Calculated properties

1. IrYB4 (I4/mmm, #139): DFT-r2SCAN mean Bader effective charge QB of Y 1.93 e, mean Bader effective charge QB of Ir -0.71 e, mean Bader effective charge QB of B -0.31 e
2. ZnNaP (P4/nmm, #129), zinc interstitial (Zn(i)): DFT-HSE06 double donor level (2+/+) above Ev 0.57 eV, double donor level (2+/+) below Ec 1.20 eV, donor level (+/0) above Ev 0.95 eV, donor ionization energy (+/0) 0.82 eV
3. PtRuV2 (C2/m, #12): DFT-r2SCAN C11 389 GPa, C12 147 GPa, C13 188 GPa, C22 421 GPa, C23 143 GPa, C33 393 GPa
4. SrMgPt2Al (I-4m2): DFT-r2SCAN strontium electric field gradient (Vzz) 5.56 ×10²¹ V/m², (Vxx − Vyy)/Vzz at the Sr site 0.00, magnitude of CQ(Sr) 41.0 MHz, max. NQR freq. (Sr) 6.84 MHz, magnesium electric field gradient (Vzz) 0.73 ×10²¹ V/m², (Vxx − Vyy)/Vzz at the Mg site 0.00
5. L12-ordered Pt3Co: rev-vdW-DF2 Co spin moment 1.97 Bohr magnetons, Pt spin moment 0.32 Bohr magnetons; vs experiment: ordered moment 1.64 μB (L1_2 ordered, for Co, bulk, chemically ordered, polarized neutron scattering), ordered moment 0.26 μB (for Pt, polarized neutron diffraction)
6. ZrYO3 (C2, #5): DFT-r2SCAN B/G ratio 2.08, speed of sound (longitudinal) 7.09 km s⁻¹, vt 3.84 km s⁻¹, mean sound velocity vm 4.28 km s⁻¹, Debye temperature θD 531 K, minimum lattice thermal conductivity κ_min 1.4 W m⁻¹ K⁻¹
7. CsYSe4 (P4/nbm): r2SCAN+rVV10 shifted to the HSE06 gap computed excess of the optical onset over the energy gap 1.21 eV, direct-transition absorption onset at α = 10 × 10⁴ cm⁻¹ 2.76 eV, α at 589 nm (direct transitions only) 0.00 per μm, maximum theoretical PV efficiency for a 0.5-micrometer-thick absorber (direct absorption only) 5.8 %
8. InAuCa2 (P4/mmm, #123): DFT-r2SCAN unscreened plasma energy of the conduction electrons 5.64 eV, minimum unscreened plasma energy over polarizations 4.84 eV, position of the lowest plasmon resonance 10.67 eV, −Re(ε)/Im(ε) at a wavelength of 633 nm 1.2, solar absorptance αs (opaque) 30 %, luminous transmittance T_lum for a 10 nm thin film 49 %
9. V5KSe8 (Cm, #8): DFT-r2SCAN B/G ratio 1.74, speed of sound (longitudinal) 4.35 km s⁻¹, vt 2.48 km s⁻¹, mean sound velocity vm 2.76 km s⁻¹, Debye temperature θD 296 K, minimum lattice thermal conductivity κ_min 0.67 W m⁻¹ K⁻¹
10. SnIn3La12 (P4/mmm, #123): DFT-r2SCAN net spin moment 0.21 Bohr magnetons per atom
11. Sr2Ca6Ir (Fm-3m): DFT-r2SCAN plasma frequency 2.5 eV, rms electron speed at EF 0.34 ×10⁶ m/s, logarithmic average phonon frequency ω_log 9.9 meV, coupling-weighted RMS phonon energy 14 meV, product λ⟨ω²⟩ of electron-phonon coupling strength and mean-square phonon energy 28 meV², λ-weighted median phonon energy 8.9 meV
12. CuZrTiS4 (Imma): DFT-r2SCAN B/G ratio 2.45, speed of sound (longitudinal) 5.84 km s⁻¹, vt 3.00 km s⁻¹, mean sound velocity vm 3.36 km s⁻¹, Debye temperature θD 375 K, minimum lattice thermal conductivity κ_min 0.93 W m⁻¹ K⁻¹
13. In2VTi3 (P-3m1, #164): r2SCAN with spin–orbit coupling MAE per unit volume -0.11 MJ/m³, magnetocrystalline anisotropy (MCA) -0.075 meV per magnetic atom, net spin magnetization 0.09 T
14. Y3P2Se (P-3m1, #164): DFT-r2SCAN electrical resistivity due to phonon scattering at room temperature in the direction of highest conductivity (r²SCAN plus any spin-orbit coupling correction) 12.91 μΩ·cm
15. VNb2Te4 (C2/m, #12): DFT-r2SCAN (remark: metallic, and in good metals electrons carry most of the heat) B/G ratio 1.58, speed of sound (longitudinal) 4.09 km s⁻¹, vt 2.40 km s⁻¹, mean sound velocity vm 2.66 km s⁻¹, Debye temperature θD 273 K, minimum lattice thermal conductivity κ_min 0.59 W m⁻¹ K⁻¹
16. TaCuRb2Se4 (Fddd, #70), selenium vacancy (V(Se)): r2SCAN+rVV10 with HSE06 band edges (remark: further charges may be stable) luminescence band width at room temperature for capture of an electron by the defect with charge +1 0.42 eV
17. Bi2Au2CaBa (P-3m1, #164), keeping the BaCaAu2Sb2 lattice: DFT-r2SCAN wavenumber of the lowest-lying optical phonon at the Brillouin zone centre (negative if imaginary) 32.11 cm⁻¹
18. Ba2MoO5 (P1): DFT-r2SCAN (remark: signs depend on the cell's orientation) electronic term of the EO tensor element r62 0.01 pm/V, electronic term of the EO tensor element r53 -0.31 pm/V, electronic term of the EO tensor element r21 0.01 pm/V, electronic term of the EO tensor element r11 0.31 pm/V, electronic term of the EO tensor element r41 -0.07 pm/V, electronic term of the EO tensor element r52 -0.07 pm/V
19. RhBiGeO6 (10-10) surface (P-31c, #163), terminated by Ge (out of RhGe) over a half layer of O, a half layer of O, Rh (out of RhGe) and Bi2O4: DFT-r2SCAN surface formation energy 0.96 J m⁻²
20. InBa4Te5 (I4, #79): DFT-HSE06 largest unsigned sphere-projected magnetic moment among indium sites 0.21 Bohr magnetons
21. MnAu3 (P63/mmc): DFT-r2SCAN enthalpy of formation -0.21 eV/atom
22. NbZrB2 (0 0 1) surface (Amm2, #38): DFT-r2SCAN (remark: on the Nb side of (001), with the saddle 0.59 eV below the gas) r2SCAN NH3(g) dissociative chemisorption barrier 0.00 eV
23. Ti2Fe2Ir2AlGa (P-4m2), 2 + 2 superlattice: PET-OMat-S (machine-learned potential) enthalpy of formation -0.71 eV/atom
24. gold (110)/ML tungsten disulfide contact: r2SCAN+rVV10 unrelaxed W_sep 0.687 J m⁻², interfacial spacing 2.53 Å, contact work function 5.01 eV, ΔE_vac on adding the sheet -0.541 eV
25. CrPSe3S (C2/m): r2SCAN+rVV10 C44 5.9 GPa, C55 14.1 GPa, C66 43.9 GPa, C15 1.0 GPa, C25 4.4 GPa, C35 -2.0 GPa
26. Cs5RbZnFeO5 (Cm): r2SCAN+U 300 K effective density of valence-band states NV 1e+21 per cm³, VB1–VB2 splitting in the spin channel of the VBM 0.11 eV, energy separation between the spin-up and spin-down valence-band maxima 0.22 eV
27. Hf6CuZn5 (Immm), (001) surface, 13.8 Å film: r2SCAN+SOC (remark: doubtful: it includes the strain energy of another functional's geometry) surface formation energy 1.92 J m⁻²
28. Al0.5625Ga0.4375As0.625Sb0.375/AlAs0.1875Sb0.8125 on InP(001): HSE06 with spin–orbit coupling electron barrier from Al0.5625Ga0.4375As0.625Sb0.375 into AlAs0.1875Sb0.8125 -0.059 eV, hole barrier from Al0.5625Ga0.4375As0.625Sb0.375 into AlAs0.1875Sb0.8125 -0.174 eV, computed Eg(Al0.5625Ga0.4375As0.625Sb0.375) 1.431 eV, computed Eg(AlAs0.1875Sb0.8125) 1.197 eV
29. RuTeS (1 0 0) surface (Pbca, #61): r2SCAN+rVV10 surface formation energy 1.28 J m⁻²
30. CeLi2TeO6 (R-3, #148): DFT-r2SCAN convex hull distance ΔE_hull 30 meV/atom, cohesion energy 4.91 eV/atom, theoretical density 5.29 g/cm3, formation energy with SOC -2.256 eV/atom
31. GaCuNiLa (11-20) surface (R3m, #160), film 4.2 angstroms in thickness: PET-OMat-S (machine-learned potential) surface formation energy 1.13 J m⁻²
32. Pt2RhSc (P4/mmm, #123), [100] axis strained uniaxially by -1%: DFT-HSE06 (remark: without LO-TO splitting) highest optical phonon frequency at Γ 245 cm⁻¹